Calculated properties

crystal, symmetry, system, theory, remark, highest Γ-point phonon frequency [1/cm], measured
carbon dioxide, "R3̄c, rhombohedral", pressurized to 3 GPa, rVV10, without LO-TO splitting, 2330, "CO2 (alpha-CO2 (cubic), Pa-3): highest zone-centre phonon 2344 cm⁻¹ (film, 65 K, infrared transmission spectroscopy)"